Calculated properties

According to DFT-PBEsol, Sc$_2$InN$_3$ [P-3m1, no. 164] has a lowest Γ-point phonon frequency excluding acoustic modes (imaginary reported as negative) of 119.5 cm^-1, an α$_V$/3 (300 K) of 8.787 ×10⁻⁶ K⁻¹, a CTE perpendicular to c at 300 K of 8.506 ×10⁻⁶ K⁻¹, a c-axis coefficient of thermal expansion (CTE) at 300 K of 9.349 ×10⁻⁶ K⁻¹, a Grüneisen coefficient at a temperature of 300 K of 1.891 and a C$_P$(T = 300 K) of 120.36 J/(mol K). According to PET-OMAD-S (machine-learned potential), MgSO4 [Cmcm] has a lowest Γ-point phonon frequency excluding acoustic modes (imaginary reported as negative) of 150.0 cm^-1, an α$_V$/3 (300 K) of 13.52 ×10⁻⁶ K⁻¹, a Grüneisen coefficient at a temperature of 300 K of 1.090, a C$_P$(T = 300 K) of 97.86 J/(mol K) and a S_298.15 of 90.36 J/(mol K). In experiments on it, the linear thermal expansion coefficient is 12.5 10⁻⁶/K (300 K, neutron powder diffraction). In experiments on MgSO4 (orthorhombic), the standard entropy is 91.6 J/(mol K) (298 K). In experiments on MgSO4 (phase not stated), the heat capacity is 96.5 J/(mol K) (298 K).